Simulation summary

We ran PBEsol on CsGeSbI₆ (P312) (under an applied pressure of 3 GPa) and found that its softest optical mode frequency at q = 0 (negative if unstable) is -28.29 cm-1.

When Rb₃MoO₃F₃ (R3) is calculated with optB88-vdW, the softest optical mode frequency at q = 0 (negative if unstable) is 50.97 cm-1.

When ZrHfS₃Te (P3m1) ((0001) in-plane biaxial strain of -1%) is calculated with r²SCAN+rVV10, the softest optical mode frequency at q = 0 (negative if unstable) is 17.89 cm-1.

When CGe7 (Pmm2) is calculated with GFN1-xTB (tight binding), the softest optical mode frequency at q = 0 (negative if unstable) is -52.84 cm-1.

When Sn3S2Se4 (P-3m1) (+4.5% biaxial strain in the (0001) plane, other dimensions held) is calculated with r²SCAN+D3(BJ), the softest optical mode frequency at q = 0 (negative if unstable) is 16.08 cm-1.

When CuHfO₃ (R3̄) is calculated with MACE-MPA-0 (machine-learned potential), the softest optical mode frequency at q = 0 (negative if unstable) is 93.07 cm-1.

We ran r2SCAN on InGaAl2N4 (R-3m) (-3% uniaxial strain along [0001]) and found that its softest optical mode frequency at q = 0 (negative if unstable) is 124.4 cm-1, its direction-averaged lattice contribution to the thermal conductivity at 300 K is 13.27 W/mK, its 300 K lattice thermal conductivity (LTC) transverse to the c axis is 14.12 W/mK, its lattice thermal conductivity in the c direction at 300 K is 11.58 W/mK and its mean phonon thermal conductivity κph at 300 K, excluding phonon-isotope scattering is 13.32 W/mK.

We ran HSE06 on B2NP (P-4m2) (at 2 GPa) and found that its softest optical mode frequency at q = 0 (negative if unstable) is 433.4 cm-1.

When Ga₃AlBi₃As (Pm) (lattice parameters set to Ga₃AlSb₃As values) is calculated with r2SCAN, the softest optical mode frequency at q = 0 (negative if unstable) is 19.56 cm-1.

When Pb₃Sn₂Se₄Te (R3m) (+4.5% shear deformation between [0001] and [11̄00]) is calculated with PBEsol, the softest optical mode frequency at q = 0 (negative if unstable) is 21.11 cm-1.

When ilmenite CdSnO3 (R-3) (-0.75% uniaxial strain along [11-20]) is calculated with r2SCAN, the softest optical mode frequency at q = 0 (negative if unstable) is 108.9 cm-1, the ε∞ (isotropic average) is 4.319 and the directionally averaged long-wavelength refractive index is 2.078.

We ran PBEsol on Li₄RaSb₂ (R3̄m) and found that its softest optical mode frequency at q = 0 (negative if unstable) is 59.24 cm-1.

When Sr₂AuAg (P4/mmm) is calculated with PBEsol, the softest optical mode frequency at q = 0 (negative if unstable) is 57.03 cm-1, the 300 K lattice-scattering resistivity in the basal plane is 14.80 μΩ·cm, the phonon contribution to the c-axis resistivity at 300 K is 13.79 μΩ·cm, the λe-ph is 0.365 and the electron mean free path (EMFP) at 300 K is 8.390 nm.

We ran PBEsol on ordered CaS₀.₅Se₀.₅ (R3̄m) (ε_biax = +1.5% in the (0001) plane, all other strains zero) and found that its softest optical mode frequency at q = 0 (negative if unstable) is 143.0 cm-1, its ε∞ (isotropic average) is 5.468, its directionally averaged long-wavelength refractive index is 2.338 and its optical anisotropy Δn (ne − no) is -0.010.

When 2H-WSe₂ is calculated with rVV10, the softest optical mode frequency at q = 0 (negative if unstable) is 20.92 cm-1, the direction-averaged lattice contribution to the thermal conductivity at 300 K is 30.99 W/mK, the 300 K lattice thermal conductivity (LTC) transverse to the c axis is 45.07 W/mK and the mean phonon thermal conductivity κph at 300 K, excluding phonon-isotope scattering is 33.11 W/mK. Experimentally, it has a thermal conductivity of 2.45 W/(m K) (along c, 295 K, time-domain thermoreflectance) and a thermal conductivity of 40 W/(m K) (in the basal plane, 295 K, time-domain thermoreflectance).

When HgMg₃Se₃Te (P3m1) ((112̄0) in-plane biaxial strain of +2.4%) is calculated with SOGGA, the softest optical mode frequency at q = 0 (negative if unstable) is 21.88 cm-1.